Computed values

Calculations on SnB4S7 (Pmn21) with HSE06 yield an ε_inf of 6.74, an optical index n of 2.60, a birefringence Δn of 0.163, a normal-incidence reflectance below the band gap of 0.197 and an electronic polarisability of 30.7 Å³ per formula unit.
With r2SCAN and r2SCAN+rVV10, we obtain for Ba2SiTe2Se2 (P21/m) an ε_inf of 5.81, an ionic part of the relative permittivity of 5.58, an optical index n of 2.41, a birefringence Δn of 0.083, a normal-incidence reflectance below the band gap of 0.171 and an electronic polarisability of 34.2 Å³ per formula unit.
Calculations on spinel Na2WO4 with HSE06 yield an ε_inf of 2.68, an optical index n of 1.64, a birefringence Δn of 0.000, a normal-incidence reflectance below the band gap of 0.058 and an electronic polarisability of 8.03 Å³ per formula unit. In experiments on Na2WO4 (Fd-3m), the refractive index is 1.679 (powder, at 589 nm, grain immersion).
Calculations on rhombohedral Ba3Mn2RuO9 (R3m) with HSE06 yield an ε_inf of 5.56, an optical index n of 2.36, a birefringence Δn of 0.309, a normal-incidence reflectance below the band gap of 0.164 and an electronic polarisability of 28.9 Å³ per formula unit.
With r2SCAN, we obtain for orthorhombic SiAs2 an ε_inf of 10.25.
Calculations on monoclinic Cs3BS3 (P2_1/c) with r2SCAN and r2SCAN+rVV10 yield an ε_inf of 3.43, an ionic part of the relative permittivity of 3.88, an optical index n of 1.85, a birefringence Δn of 0.056, a normal-incidence reflectance below the band gap of 0.089 and an electronic polarisability of 24.3 Å³ per formula unit.
Calculations on MnUO4 (Imma) with HSE06 yield an ε_inf of 5.05, an optical index n of 2.25, a birefringence Δn of 0.278, a normal-incidence reflectance below the band gap of 0.147 and an electronic polarisability of 10.7 Å³ per formula unit.
With r2SCAN, we obtain for K3Na(SeO4)2 (C2/c) an ε_inf of 2.42, an ionic part of the relative permittivity of 4.18, an optical index n of 1.56, a birefringence Δn of 0.014, a normal-incidence reflectance below the band gap of 0.047 and an electronic polarisability of 17.0 Å³ per formula unit.
Calculations on Mo2O3 (R-3c) with HSE06 yield an ε_inf of 6.89, an optical index n of 2.62, a birefringence Δn of 0.014, a normal-incidence reflectance below the band gap of 0.201 and an electronic polarisability of 9.52 Å³ per formula unit.
Calculations on monoclinic Cu2Fe2Ge4O13 (P2_1/m) with r2SCAN+U and HSE06 yield an ε_inf of 3.72, an ionic part of the relative permittivity of 5.44, an optical index n of 1.93, a birefringence Δn of 0.135, a normal-incidence reflectance below the band gap of 0.101 and an electronic polarisability of 28.5 Å³ per formula unit.
Calculations on tetragonal SrLaCrO4 (I4mm) with HSE06 yield an ε_inf of 4.39, an optical index n of 2.09, a birefringence Δn of 0.037, a normal-incidence reflectance below the band gap of 0.125 and an electronic polarisability of 11.8 Å³ per formula unit.
Calculations on monoclinic Mg4NiO5 (C2/m) with r2SCAN+U and HSE06 yield an ε_inf of 3.29, an ionic part of the relative permittivity of 6.64, an optical index n of 1.81, a birefringence Δn of 0.009, a normal-incidence reflectance below the band gap of 0.084 and an electronic polarisability of 9.57 Å³ per formula unit.